crystal	symmetry	case	theory	remark	result	experimental value
K2CdZr(C2O4)4·8H2O	I-4	-	r2SCAN+rVV10	-	energy above hull 36 meV/atom; cohesive energy 4.78 eV/atom; density 2.38 g/cm³	-
rocksalt thulium antimonide	-	electrons	HSE06	-	Seebeck coefficient at 900 K (doping 1e+18 per cm³) -13 μV/K; Seebeck coefficient at 900 K (doping 1e+19 per cm³) -13 μV/K; Seebeck coefficient at 900 K (doping 1e+20 per cm³) -15 μV/K; Seebeck coefficient at 900 K (doping 1e+21 per cm³) -24 μV/K	-
zircon-type ZrSiO4	-	N(O)-Al(Si) associate	HSE06	Al_Si–N_O(+4) has rearranged away from the named sites	net spin moment (charge +4) 0 μB	-
Y3TaO7(010) on top of monoclinic BiVO4(010)	-	-	r2SCAN+rVV10 with HSE06 band edges	-	valence offset (film less substrate) 0.807 eV; conduction offset (film less substrate) 2.73 eV	-
Pm-3m YMg(111) on P63/mmc CaIn2P2(0001)	-	-	r2SCAN+rVV10	-	shortest distance across 2.67 Å; interface dipole -1.52 eV	-
TiNb2Pt	Ama2	-	r2SCAN	-	absorption of a small sphere in water (400 to 700 nm) 11 μm²/μm³; absorption of a small sphere in water (700 to 1350 nm) 2.7 μm²/μm³	-
Ag(110) on a Ca3AsN(100) substrate	-	-	r2SCAN+rVV10	-	shortest distance across 2.16 Å; interface dipole 2.45 eV	-
ZrTiGe	P4/nmm	(001) slab	r2SCAN	-	surface energy 1.83 J/m²	-
monoclinic Ga2S3	Cc	at 8 GPa	r2SCAN+D3(BJ)-ATM	without LO-TO splitting	top optical phonon 435 cm⁻¹	Ga2S3 (Cc) at ambient pressure: highest zone-centre phonon = 407 cm⁻¹ (powder, Raman scattering)
MgNi2H3	Cmce	-	r2SCAN	-	states at the Fermi level 0.19 per eV per atom	-
V48Ga15BC16	Amm2	no spin	r2SCAN	-	volume 11.9 Å³ per atom	-
BaIrNiCu	R3m	+0.8% biaxial strain in the (0001) plane	HSE06	-	calculated band gap 0.00 eV	-
Pd7P3	R-3	-	r2SCAN	-	volume 14.8 Å³ per atom	Pd7P3 (R3): volume = 14.60 Å³/atom (diffraction)
Ga3AlO6	R-3	O vacancy, site 18f at 0.01 0.7 0.12	HSE06	further charges may be stable	transition level above valence band (+2/0) 3.34 eV; transition level below conduction band (+2/0) 1.95 eV	-
Cu2CdTiS4	I-42m	under uniaxial strain of -0.5% in the [100] direction	r2SCAN	-	volume 20.1 Å³ per atom	-
GaS(0001) on a CsN3(112) substrate	-	-	r2SCAN+rVV10	-	work of separation 0.23 J/m²; shortest distance across 3.47 Å; interface dipole 0.35 eV	-
Hf3GeN	Cmcm	-	r2SCAN	-	energy of formation -1.22 eV per atom	-
Rb2Ni2O5	C2	-	r2SCAN+U	-	density 4.00 g/cm³; energy above competing phases 289 meV/atom	-
Ti2V11Al3	Pm-3m	double counting: fixed, bands: pbesol, kelvin: 600	PBEsol+DMFT at 600 K with a fixed double counting, paramagnetic	-	paramagnet's gap by DMFT 0.0 eV; mass enhancement by DMFT 1.47; electronic heat capacity coefficient γ by DMFT, per formula unit 91.0 mJ/(mol K²); paramagnet's largest lasting local moment along one axis by DMFT 0.61 μB; largest instantaneous local moment along one axis by DMFT 2.05 μB	-
CuAl(001) on a Ba2PdF6(100) substrate	-	-	r2SCAN+rVV10	-	shortest distance across 1.74 Å; interface dipole -0.0959 eV	-
Li2La2Si3	Cmcm	-	r2SCAN+SOC	The undoped crystal's own electrons and holes change the coefficient by 10 μV/K or more up to 10²⁰ per cm³ at 300 K, up to 10²¹ at 600 K and up to 10²¹ at 900 K, and the second set's often at heavier doping and lower temperature too. Those values, of which some even have their sign reversed, hang on the overlap, and on giving electrons and holes the same relaxation time. r2SCAN can close a real gap. HSE06 gives these bands no gap	undoped Seebeck coefficient (300 K) -11 μV/K; undoped Seebeck coefficient (600 K) -13 μV/K; undoped Seebeck coefficient (900 K) -12 μV/K	-
Sc4Ir2Au	R-3m	-	r2SCAN	-	resistivity times mean free path along worst axis 18.3 ×10⁻¹⁶ Ω m²	-
SrGeTeO6	P312	electrons	r2SCAN+SOC	-	highest power factor over relaxation time (300 K) 2.9 ×10¹⁰ W/(m K² s); highest power factor over relaxation time (600 K) 7.8 ×10¹⁰ W/(m K² s); highest power factor over relaxation time (900 K) 14 ×10¹⁰ W/(m K² s)	-
Sr2MgBi2	Cmc21	at 300 kelvin	r2SCAN+rVV10	-	cubic forces at classical thermal displacements percent of harmonic 19; four phonon percent of heat carrying phonons scattering 9; tunnelling percent of conductivity 5	-